First-principles data

r²SCAN gives tetragonal Nb₄Ni₄P₄Ta (space group I4/m) an energy above hull of 0.0 meV/atom, a cohesive energy of 5.98 eV/atom, a states at Fermi level of 0.40 per eV per atom, an unenhanced Sommerfeld coefficient of 12.3 mJ/(mol K²), a density of 8.76 g/cm³ and a formation energy with spin-orbit coupling of -0.918 eV/atom.
r²SCAN gives monoclinic AuPd₄Pt₂ (space group C2/m) an energy above hull of 25 meV/atom, a cohesive energy of 4.49 eV/atom, a states at Fermi level of 1.45 per eV per atom, an unenhanced Sommerfeld coefficient of 23.94 mJ/(mol K²), a density of 15.64 g/cm³ and a formation energy with spin-orbit coupling of -0.044 eV/atom.
r²SCAN predicts that monoclinic As₂La₃Pt₄ (space group C2/m) has an energy above hull of 40 meV/atom, a cohesive energy of 5.81 eV/atom, a states at Fermi level of 0.34 per eV per atom, an unenhanced Sommerfeld coefficient of 7.20 mJ/(mol K²), a density of 10.95 g/cm³ and a formation energy with spin-orbit coupling of -1.310 eV/atom.
r²SCAN gives monoclinic AlCrV₄ (space group P2/m) an energy above hull of 125 meV/atom, a cohesive energy of 4.35 eV/atom, a states at Fermi level of 0.79 per eV per atom, an unenhanced Sommerfeld coefficient of 11.10 mJ/(mol K²) and a density of 5.81 g/cm³.
r2SCAN+rVV10 gives monoclinic Sc₅SiTe₅ (space group C2/m) an energy above hull of 33 meV/atom, a cohesive energy of 4.80 eV/atom, a states at Fermi level of 0.27 per eV per atom, an unenhanced Sommerfeld coefficient of 6.9 mJ/(mol K²), a density of 5.14 g/cm³ and a formation energy with spin-orbit coupling of -1.306 eV/atom.
r²SCAN predicts that tetragonal Ni₄ScSi₂ (space group P4₂/mnm) has an energy above hull of 41 meV/atom, a cohesive energy of 5.23 eV/atom, a states at Fermi level of 0.79 per eV per atom, an unenhanced Sommerfeld coefficient of 13.09 mJ/(mol K²) and a density of 6.38 g/cm³.
When AcH2 (Fm-3m) is measured, the density is 8.35 g/cm³ (CaF2 type, hydrogen content uncertain, AcH2+x, X-ray diffraction). r²SCAN predicts that cubic AcH₂ (space group Fm3̄m) has an energy above hull of 0.0 meV/atom, a cohesive energy of 3.42 eV/atom, a states at Fermi level of 0.29 per eV per atom, an unenhanced Sommerfeld coefficient of 2.04 mJ/(mol K²), a density of 7.34 g/cm³ and a formation energy with spin-orbit coupling of -0.687 eV/atom.
r²SCAN gives orthorhombic AgCa (space group Cmcm) an energy above hull of 0.0 meV/atom, a cohesive energy of 2.78 eV/atom, a states at Fermi level of 0.62 per eV per atom, an unenhanced Sommerfeld coefficient of 2.94 mJ/(mol K²) and a density of 4.58 g/cm³.
r²SCAN predicts that tetragonal Al₂Ni₂Zn (space group P4/mbm) has an energy above hull of 105 meV/atom, a cohesive energy of 4.04 eV/atom, a states at Fermi level of 0.22 per eV per atom, an unenhanced Sommerfeld coefficient of 2.55 mJ/(mol K²) and a density of 6.18 g/cm³.
r²SCAN predicts that tetragonal Mg₂Pt₉Ta (space group P4/mmm) has an energy above hull of 6 meV/atom, a cohesive energy of 5.92 eV/atom, a states at Fermi level of 0.73 per eV per atom, an unenhanced Sommerfeld coefficient of 20.6 mJ/(mol K²), a density of 17.96 g/cm³ and a formation energy with spin-orbit coupling of -0.689 eV/atom.
r²SCAN gives tetragonal AgPd₂Y₃ (space group P4/mmm) an energy above hull of 24 meV/atom, a cohesive energy of 4.60 eV/atom, a states at Fermi level of 0.62 per eV per atom, an unenhanced Sommerfeld coefficient of 8.76 mJ/(mol K²) and a density of 7.32 g/cm³.
r²SCAN gives tetragonal In₂ScZr (space group P4/mmm) an energy above hull of 2 meV/atom, a cohesive energy of 4.12 eV/atom, a states at Fermi level of 0.57 per eV per atom, an unenhanced Sommerfeld coefficient of 5.36 mJ/(mol K²) and a density of 6.88 g/cm³.
r²SCAN predicts that tetragonal BaRuSn₃ (space group I4mm) has an energy above hull of 53 meV/atom, a cohesive energy of 4.04 eV/atom, a states at Fermi level of 0.78 per eV per atom, an unenhanced Sommerfeld coefficient of 9.15 mJ/(mol K²), a density of 7.34 g/cm³ and a formation energy with spin-orbit coupling of -0.416 eV/atom.
r²SCAN gives monoclinic CLa₂Ru₂Si₂ (space group C2/m) an energy above hull of 0.0 meV/atom, a cohesive energy of 6.13 eV/atom, a states at Fermi level of 0.38 per eV per atom, an unenhanced Sommerfeld coefficient of 6.30 mJ/(mol K²) and a density of 6.76 g/cm³.
r²SCAN gives tetragonal Fe₄YZn₈ (space group I4/mmm) an energy above hull of 112 meV/atom, a cohesive energy of 2.75 eV/atom, a states at Fermi level of 0.59 per eV per atom, an unenhanced Sommerfeld coefficient of 17.9 mJ/(mol K²) and a density of 7.30 g/cm³.
r²SCAN gives tetragonal CrGe₂Hf₂ (space group P4/mbm) an energy above hull of 77 meV/atom, a cohesive energy of 5.31 eV/atom, a states at Fermi level of 0.60 per eV per atom, an unenhanced Sommerfeld coefficient of 7.05 mJ/(mol K²), a density of 10.6 g/cm³ and a formation energy with spin-orbit coupling of -0.515 eV/atom.
r2SCAN+rVV10 gives orthorhombic Bi₂Mg (space group Cmcm) an energy above hull of 133 meV/atom, a cohesive energy of 2.34 eV/atom, a states at Fermi level of 0.41 per eV per atom, an unenhanced Sommerfeld coefficient of 2.88 mJ/(mol K²), a density of 8.38 g/cm³ and a formation energy with spin-orbit coupling of -0.025 eV/atom.
r2SCAN+rVV10 predicts that orthorhombic BiLa₅Sb₄ (space group Immm) has an energy above hull of 1 meV/atom, a cohesive energy of 4.96 eV/atom, a states at Fermi level of 0.08 per eV per atom, an unenhanced Sommerfeld coefficient of 1.8 mJ/(mol K²), a density of 6.57 g/cm³ and a formation energy with spin-orbit coupling of -1.480 eV/atom.
r²SCAN gives tetragonal AuIrZr₂ (space group P4/mmm) an energy above hull of 101 meV/atom, a cohesive energy of 6.18 eV/atom, a states at Fermi level of 0.84 per eV per atom, an unenhanced Sommerfeld coefficient of 7.92 mJ/(mol K²), a density of 12.74 g/cm³ and a formation energy with spin-orbit coupling of -0.708 eV/atom.
r²SCAN gives tetragonal KMo₂N₄Rb (space group I4̄) an energy above hull of 42 meV/atom, a cohesive energy of 4.54 eV/atom, a states at Fermi level of 0.41 per eV per atom, an unenhanced Sommerfeld coefficient of 7.68 mJ/(mol K²) and a density of 4.16 g/cm³.
r²SCAN gives orthorhombic CoPt₃Sc₄ (space group Pmmm) an energy above hull of 8 meV/atom, a cohesive energy of 5.82 eV/atom, a states at Fermi level of 0.31 per eV per atom, an unenhanced Sommerfeld coefficient of 5.84 mJ/(mol K²), a density of 9.91 g/cm³ and a formation energy with spin-orbit coupling of -1.065 eV/atom.
r²SCAN gives trigonal CaGa₂Pd₂Y (space group P3̄m1) an energy above hull of 43 meV/atom, a cohesive energy of 4.16 eV/atom, a states at Fermi level of 0.57 per eV per atom, an unenhanced Sommerfeld coefficient of 8.10 mJ/(mol K²) and a density of 6.41 g/cm³.
r²SCAN predicts that Ca3Au5 (space group P-62m) has an energy above hull of 0.0 meV/atom, a cohesive energy of 3.72 eV/atom, a states at Fermi level of 0.30 per eV per atom, an unenhanced Sommerfeld coefficient of 5.76 mJ/(mol K²), a density of 10.08 g/cm³ and a formation energy with spin-orbit coupling of -0.798 eV/atom.
r2SCAN+rVV10 gives orthorhombic BiCoLa₃ (space group Pnma) an energy above hull of 1 meV/atom, a cohesive energy of 4.63 eV/atom, a states at Fermi level of 0.54 per eV per atom, an unenhanced Sommerfeld coefficient of 6.40 mJ/(mol K²), a density of 7.55 g/cm³ and a formation energy with spin-orbit coupling of -0.576 eV/atom.
r2SCAN+rVV10 predicts that cubic Ag₃CrSe₄ (space group P4̄3m) has an energy above hull of 203 meV/atom, a cohesive energy of 3.15 eV/atom, a states at Fermi level of 0.52 per eV per atom, an unenhanced Sommerfeld coefficient of 9.84 mJ/(mol K²) and a density of 4.98 g/cm³.
Experiment gives ErGa4Ti2 (I4/mmm) a density of 7.32 g/cm³ (YbMo2Al4 type, X-ray density, powder diffraction). r²SCAN gives tetragonal ErGa₄Ti₂ (space group I4/mmm) an energy above hull of 7 meV/atom, a states at Fermi level of 0.50 per eV per atom, an unenhanced Sommerfeld coefficient of 8.33 mJ/(mol K²), a density of 7.37 g/cm³ and a net moment without 4f moments of 0.00 μB per formula unit.
In experiments on S2Ta (1T, P-3m1), the Sommerfeld coefficient is 2.7 mJ/(mol K²) (quenched with excess S; low-temperature points deviate upward, low-temperature heat capacity). In experiments on S2Ta (P63/mmc), the formation enthalpy is -1.223 eV/atom (powder, Kubaschewski's thermochemical tables). In experiments on S2Ta (phase not stated), the cohesive energy is 5.87 eV per atom. In experiments on S2Ta (β, hexagonal), the density is 7.05 g/cm³. r2SCAN+rVV10 gives 6R-S₂Ta an energy above hull of 6 meV/atom, a cohesive energy of 6.03 eV/atom, a states at Fermi level of 0.54 per eV per atom, an unenhanced Sommerfeld coefficient of 3.81 mJ/(mol K²), a density of 7.00 g/cm³ and a formation energy with spin-orbit coupling of -1.198 eV/atom.
r²SCAN predicts that tetragonal CuTi₄Zn (space group P4/mmm) has an energy above hull of 1 meV/atom, a cohesive energy of 4.16 eV/atom, a states at Fermi level of 0.70 per eV per atom, an unenhanced Sommerfeld coefficient of 9.84 mJ/(mol K²) and a density of 5.67 g/cm³.
r2SCAN+rVV10 gives tetragonal AsBi₄Y₅ (space group I4/mmm) an energy above hull of 36 meV/atom, a cohesive energy of 4.74 eV/atom, a states at Fermi level of 0.11 per eV per atom, an unenhanced Sommerfeld coefficient of 2.6 mJ/(mol K²), a density of 7.55 g/cm³ and a formation energy with spin-orbit coupling of -1.232 eV/atom.
r2SCAN+U gives orthorhombic CuO₂Pt (space group Pmmm) an energy above hull of 75 meV/atom, a states at Fermi level of 0.33 per eV per atom, an unenhanced Sommerfeld coefficient of 3.16 mJ/(mol K²), a density of 10.1 g/cm³ and a formation energy with spin-orbit coupling of -0.665 eV/atom.
r²SCAN predicts that orthorhombic Ag₂BaMg (space group Pmmn) has an energy above hull of 26 meV/atom, a cohesive energy of 2.59 eV/atom, a states at Fermi level of 0.54 per eV per atom, an unenhanced Sommerfeld coefficient of 5.08 mJ/(mol K²) and a density of 5.44 g/cm³.
r²SCAN predicts that orthorhombic Fe₃NNi (space group Cmcm) has an energy above hull of 89 meV/atom, a cohesive energy of 4.71 eV/atom, a states at Fermi level of 0.48 per eV per atom, an unenhanced Sommerfeld coefficient of 5.60 mJ/(mol K²) and a density of 7.64 g/cm³.